We ran DFT (LDA) on Cl<sub>3</sub>KMn (P4/mbm) (remark: not the ground state) and found that its largest local magnetic moment (spin contribution) is 4.435 Bohr magnetons. Experimentally, Cl3KMn (orthorhombic, Pnma) has an ordered moment of 3.78 μB (for Mn, 1.4 K).
When OsV<sub>2</sub> (P-3m1) is calculated with DFT-PBEsol, the density of electronic states g(E) within roughly 0.2 eV on either side of the Fermi level is 0.575 states/eV per atom, the Hill-averaged shear modulus G<sub>H</sub> is 133.8 GPa, the isotropic Young's modulus in the Voigt–Reuss–Hill (VRH) scheme is 347.1 GPa, the C11 is 454.4 GPa, the C12 is 193.9 GPa and the C13 is 203.8 GPa.
When AsO<sub>4</sub>Sb (C222<sub>1</sub>) is calculated with DFT-HSE06, the V/N is 16.3 Å³/atom. In experiments on AsO4Sb (P21/m), the volume is 14.65 Å³/atom (diffraction).
We ran r2SCAN+rVV10 with HSE06 band edges on the orthorhombic MoO<sub>3</sub>(100)/α-CdP<sub>2</sub>(100) heterointerface and found that its barrier height for holes going from MoO<sub>3</sub> to CdP<sub>2</sub> is -1.77 eV and its barrier height for electrons going from CdP<sub>2</sub> to MoO<sub>3</sub> is -0.69 eV.
When gamma-In<sub>2</sub>Se<sub>3</sub> is calculated with r2SCAN and r2SCAN+rVV10 (remark: signs depend on the cell's orientation), the r<sub>33</sub>^el is 1.85 pm/V, the r<sub>13</sub>^el is -0.54 pm/V, the r<sub>51</sub>^el is -0.55 pm/V and the r<sub>41</sub>^el is 0.00 pm/V.
We ran DFT-PBEsol on cooperite (PtS) (-1.5% [100] uniaxial strain) and found that its V/N is 18.1 Å³/atom. Experiment gives unstrained PtS (P42/mmc) a volume of 18.36 Å³/atom (diffraction).
We ran r2SCANh on Al<sub>3</sub>NiO<sub>16</sub>V<sub>4</sub> (P-1) and found that its crystallographic density D<sub>x</sub> is 3.86 g/cm3 and its energy relative to competing phases is 48 meV/atom.
We ran r2SCAN+rVV10 on C<sub>34</sub>H<sub>31</sub>NO<sub>2</sub> (P1) and found that its mean Bader effective charge Q<sub>B</sub> of C is 0.03 e, its mean Bader effective charge Q<sub>B</sub> of H is 0.08 e, its mean Bader effective charge Q<sub>B</sub> of O is -1.15 e and its mean Bader effective charge Q<sub>B</sub> of N is -1.34 e.
When trigonal SiO<sub>2</sub>(10-10)/orthorhombic BaI<sub>2</sub>(101) is calculated with r2SCAN+rVV10, the separation work is 0.92 J m⁻², the closest atomic contact across the interface is 2.38 Å and the interface dipole Δ is 1.33 eV.
When tetragonal MnPd(001)/double perovskite Ca<sub>3</sub>WO<sub>6</sub>(001) is calculated with r2SCAN+rVV10 (remark: this method failed a lab check: work of separation), the separation work is 1.21 J m⁻².
We ran DFT-r2SCAN on PtRhRuV (Pmmm) and found that its stiffness coefficient c<sub>11</sub> is 456 GPa, its stiffness coefficient c<sub>12</sub> is 229 GPa, its stiffness coefficient c<sub>13</sub> is 200 GPa, its stiffness coefficient c<sub>22</sub> is 462 GPa, its stiffness coefficient c<sub>23</sub> is 183 GPa and its stiffness coefficient c<sub>33</sub> is 483 GPa.
We ran SevenNet-l3i5+D3(BJ) (machine-learned potential) on BrGeLaO<sub>2</sub> (I4mm) and found that its enthalpy of formation is -2.27 eV per atom.
We ran r2SCAN with HSE06 band edges on GeO<sub>8</sub>Zr<sub>3</sub> (I-42m) and found that its p-type pinning level above the valence band edge is 1.55 eV and its E<sub>C</sub> − E<sub>F</sub> at the n-type dopability limit is 1.30 eV.
When BiNbO<sub>4</sub> (Pbcn) (using the BiVO<sub>4</sub> cell parameters) is calculated with r2SCAN+D3(BJ), the lowest zone-center optical phonon frequency (negative if imaginary) is -64.27 cm^-1, the direction-averaged optical dielectric constant is 5.915 and the zero-frequency electronic refractive index (directional average) is 2.432.
When O<sub>8</sub>S<sub>2</sub>V (P1) is calculated with r2SCAN+U, the Curie point is 18 K, the molecular-field ordering temperature is 30 K, the Θ<sub>CW</sub> is 30 K, the magnon energy bandwidth is 30 meV, the spin wave stiffness D is 50 meV Å² and the exchange stiffness constant A<sub>ex</sub> is 0.14 pJ/m.
We ran r2SCAN+rVV10 with HSE06 band edges on Pna21 MgSiN2(100) on R-3m RbErS2(10-11) (remark: 4f levels left out) and found that its barrier height for holes going from MgSiN<sub>2</sub> to RbErS<sub>2</sub> is 0.0639 eV and its barrier height for electrons going from RbErS<sub>2</sub> to MgSiN<sub>2</sub> is 2.49 eV.
We ran r2SCAN+rVV10 on K<sub>5</sub>LiO<sub>2</sub>S (P4/mmm) and found that its electron effective mass is 0.53 m_e.
We ran HSE06+SOC on holes in chopinite Mg3(PO4)2 (P21/c) (remark: The holes are so heavy that they may hop rather than move in bands, which the calculation assumes) and found that its thermoelectric power at 900 K and a carrier density of 1e+18 cm⁻³ is 848 uV/K, its thermoelectric power at 900 K and a carrier density of 1e+19 cm⁻³ is 649 uV/K, its thermoelectric power at 900 K and a carrier density of 1e+20 cm⁻³ is 451 uV/K and its thermoelectric power at 900 K and a carrier density of 1e+21 cm⁻³ is 250 uV/K.
When Pb in contact with AlAs(001) is calculated with r2SCAN with HSE06 band edges (remark: this method failed a lab check: a barrier's change between two contacts on one III–V crystal; this method failed a lab check: a barrier's change between two nitrides or other such compounds on Si or Ge), the E<sub>c</sub> − E<sub>F</sub> at the interface is 1.31 eV and the E<sub>F</sub> − E<sub>v</sub> at the interface is 0.68 eV.
When the (100) face of CdNa<sub>2</sub>Se<sub>4</sub>Si (I-42m) (11.2 Å slab) is calculated with DFT-HSE06, the E<sub>surf</sub> is 0.17 J m⁻².
When B<sub>4</sub>BaMo<sub>3</sub>O<sub>12</sub> (C2) is calculated with r2SCAN+U, the Ba 5p PDOS per atom integrated over occupied states is 5.9, the centre of gravity of the occupied Ba 5p states with respect to the top of the valence band is -11.12 eV, the Mo 4d PDOS per atom integrated over occupied states is 3.9, the centre of gravity of the occupied Mo 4d states with respect to the top of the valence band is -2.96 eV, the B 2p PDOS per atom integrated over occupied states is 1.0 and the centre of gravity of the occupied B 2p states with respect to the top of the valence band is -5.76 eV.
We ran r2SCAN+rVV10 on Ga<sub>2</sub>S<sub>2</sub>Te (I4<sub>1</sub>md) and found that its rms vibrational amplitude of gallium along a single axis at T = 298 K is 0.108 Å, its rms vibrational amplitude of tellurium along a single axis at T = 298 K is 0.131 Å and its rms vibrational amplitude of sulfur along a single axis at T = 298 K is 0.105 Å.
We ran DFT-r2SCAN on BaGa2GeS6 (P1) (at 300 K) and found that its median phonon mean free path for heat conduction is 18 nm, its median phonon group velocity (heat-carrying modes) is 1.9 km/s and its κ-weighted median phonon relaxation time is 7.2 ps.
We ran DFT-r2SCAN on a neutral In vacancy in Sr11In3Al4 (Fm-3m) (In-rich) and found that its formation energy E<sub>f</sub> is 1.48 eV.